Simulation summary

- rocksaline MgN2W: r2SCAN calculated bandgap 1.2 eV
- Pt2S3Se3Ti (space group P3m1, #156), same cell size and shape as HfPt2S3Se3: PBEsol+DMFT calculated bandgap 0.0 eV
- Ba2Ga3GeIn4 (space group P-4m2, #115): r2SCAN calculated bandgap 0.0 eV
- Cm2SiO4(CO3) (space group P-1): HSE06 calculated bandgap 6.4 eV
- Nb2PtS6 (space group C2/m, #12), at 4.5 GPa: rev-vdW-DF2 calculated bandgap 0.0 eV
- La10Ag8ZnPt (space group I4/mmm): HSE06 calculated bandgap 0.0 eV
- BaCa2PAs (space group P4mm): r2SCAN-L calculated bandgap 1.9 eV
- GaIn3O8Pb2 (space group R-3m, #166): HSE06 calculated bandgap 2.5 eV
- calcium titanate (space group R3c, #161): HSE06 calculated bandgap 4.4 eV [measured: CaTiO3 (Pnma): band gap 3.6 eV (approximate)]
- Ba3O11SrTeZr4 (space group P4/nmm, #129): r2SCAN calculated bandgap 1.9 eV
- Ag2SnY2 (space group P4/mbm, #127), (100) facet, 15.2 Å thick film: rev-vdW-DF2 calculated bandgap 0.0 eV
- cubic perovskite cesium magnesium chloride: r2SCAN calculated bandgap 5.0 eV [measured: CsMgCl3 (P63/mmc): band gap 8.5 eV]
- CuF6ScTl (space group C2, #5): HSE06 calculated bandgap 4.2 eV
- Cs3O3SV (space group P21/m, #11): HSE06 calculated bandgap 4.3 eV
- Cd3Zn3SeTe5 (space group P2/m): HSE06 calculated bandgap 0.0 eV
- Bi2ClCrSe4 (space group C2/m, #12): r2SCAN+rVV10 calculated bandgap 1.1 eV